Computed values

Task: estimate the r2SCAN+rVV10 result for CsPbScCl6 [P312].
Answer: calculated band gap Eg 3.99 eV

Q: What does HSE give for interstitial O in Al4B6O15 [R3]?
A: The (1+/0) donor level above the valence band is 0.26 eV, the donor ionization energy (1+/0) is 7.50 eV, the acceptor ionization energy (0/1-) is 2.69 eV, the (0/1-) acceptor level below the conduction band is 5.07 eV, the (1-/2-) double acceptor level above the valence band is 3.40 eV and the (1-/2-) double acceptor level below the conduction band is 4.36 eV.

Task: estimate the r2SCAN+U and HSE06 result for brownmillerite GaMnO5Sr2.
Answer: high-frequency dielectric constant ε∞ 3.96, ionic contribution to the dielectric constant 10.2, refr. index 1.99, n_max − n_min 0.089, optical reflectivity at photon energies below Eg 0.109 and electronic polarizability 14.2 Å³ per formula unit

Q: What does r²SCAN give for a neutral Ti vacancy in Cr2Ge5Ti4 [Ibam] (8j site at (0.24, 0.44, 0), Ti-rich conditions)?
A: The defect formation energy is 2.14 eV.

Q: What does r²SCAN give for In2O6PdSn [R3]?
A: The cell volume per atom is 12.6 Å³/atom.

Task: estimate the r²SCAN result for Pb4SSe2Te [P2/m].
Answer: minimum optical phonon frequency ω_min at the Γ point (imaginary modes negative) -49.00 cm⁻¹

Task: estimate the HSE06 with spin–orbit coupling result for InAlN (25% In)/InGaN (12.5% In), strained to ZnO (0001).
Answer: calculated Eg(In0.25Al0.75N) 3.556 eV and calculated Eg(In0.125Ga0.875N) 2.685 eV

Task: estimate the GGA-PBEsol result for Ta2VAlN2 [P4/nmm].
Answer: minimum optical phonon frequency ω_min at the Γ point (imaginary modes negative) 61.97 cm⁻¹, e-ph resistivity at 300 K (I ∥ ab) 31.22 μΩ cm, 300 K lattice-scattering resistivity along c 231.0 μΩ cm, electron-phonon coupling parameter 0.994 and electron mean free path λ (300 K) 3.420 nm

Task: estimate the GGA-PBEsol result for KNp2Te6 [Immm] (+1% (001) biaxial strain).
Answer: longest center-to-vertex distance in the Np coordination polyhedron 3.170 Å and lattice strain perpendicular to the (001) planes -0.978 %

Q: What does G0W0 from HSE06 with spin-orbit coupling give for CaGa2As2 [R-3m]?
A: The E_inv (G0W0, negative for inverted bands) is 0.82 eV, the G0W0 class margin is 0.82 eV and the lasting inversion energy E_inv at the G_0W_0 level is 0.82 eV.

Task: estimate the r²SCAN result for Pd2Pt5Zr [I4/mmm].
Answer: resistivity temperature coefficient α at 300 K 0.35 % per K, ρ(77 K) 4.9 μΩ cm, 8 nm wire resistivity at 300 K along the best of three axes 38 μΩ cm, current-weighted electron mean free path at 300 K 6.6 nm, Drude relaxation time at 300 K 12 fs and carrier thermal conductivity at 300 K according to the Wiedemann–Franz law 28 W/m-K

Q: What does r²SCAN give for Ca2Pd3Au3 [Pmmm]?
A: The average interband dielectric loss factor ε″ over the 800–2500 nm band is 28.

Task: estimate the strained cells' stresses (r2SCAN) result for AgCuP4 [P21/c] (temperature: 600, bands: hse06, carriers: holes, doping: 19).
Answer: longitudinal elastic constant cl (input to AMSET) 145 GPa

Task: estimate the HSE result for O32Pt7S8Sn [P-1].
Answer: cell volume per atom 15.5 Å³/atom

Q: What does r²SCAN give for IrNb2Pd [P4/mmm]?
A: The enthalpy of formation is -0.47 eV/atom.

Q: What does r²SCAN give for YZr2Zn3 [P4/mmm]?
A: The ε″ (interband, 0.5 eV) is 41, the ε″ (interband, 0.75 eV) is 28, the ε″ (interband, 1 eV) is 23, the ε″ (interband, 1.25 eV) is 23, the ε″ (interband, 1.5 eV) is 26 and the ε″ (interband, 2 eV) is 24.

Task: estimate the HSE06 with spin–orbit coupling result for p-type conduction in CuSScSe2Sr [Cmcm].
Answer: Seebeck coefficient S at T = 900 K and doping concentration 1e+18 cm⁻³ 637 μV/K, Seebeck coefficient S at T = 900 K and doping concentration 1e+19 cm⁻³ 441 μV/K, Seebeck coefficient S at T = 900 K and doping concentration 1e+20 cm⁻³ 256 μV/K and Seebeck coefficient S at T = 900 K and doping concentration 1e+21 cm⁻³ 118 μV/K

Q: What does r2SCAN+rVV10 give for TaTeS [P21/m]?
A: The calculated band gap Eg is 0.00 eV.

Q: What does HISS+SOC give for Ni3RuY2 [R-3m]?
A: The minimum optical phonon frequency ω_min at the Γ point (imaginary modes negative) is 99.76 cm⁻¹.

Q: What does r²SCAN give for CrB-type vanadium monoboride (remark: metallic, and in good metals electrons carry most of the heat)?
A: The carrier thermal conductivity at 300 K according to the Wiedemann–Franz law is 73 W/m-K, the B/G ratio is 1.16, the longitudinal acoustic velocity is 10.4 km/s, the shear sound velocity is 6.58 km/s, the average sound velocity is 7.23 km/s, the TD is 1037 K and the κL,min is 3.0 W/m-K.

Q: What does SCAN+rVV10 give for Ge substituting for Sb in Bi3S2SbTe4 [Pm] (1 out of 4) (remark: doubtful: it includes the strain energy of another functional's geometry)?
A: The substitutional energy is 0.34 eV.

Q: What does r2SCAN+rVV10 give for AgPaI6 [C2/m]?
A: The nearest-neighbour bond length d(Pa–I) is 2.92 Å and the nearest-neighbour bond length d(Ag–I) is 2.96 Å.

Q: What does WC give for cubic titanium monocarbide?
A: The cell volume per atom is 10.0 Å³/atom.
In experiments on it, the volume is 10.13 Å³/atom (diffraction).

Task: estimate the r2SCAN+rVV10 result for MoS8W3 [P-6m2].
Answer: phonon free energy Fph(50 K) 53 meV atom⁻¹, phonon free energy Fph(100 K) 52 meV atom⁻¹, phonon free energy Fph(200 K) 42 meV atom⁻¹, phonon free energy Fph(298 K) 23 meV atom⁻¹, phonon free energy Fph(600 K) -72 meV atom⁻¹ and phonon free energy Fph(1000 K) -257 meV atom⁻¹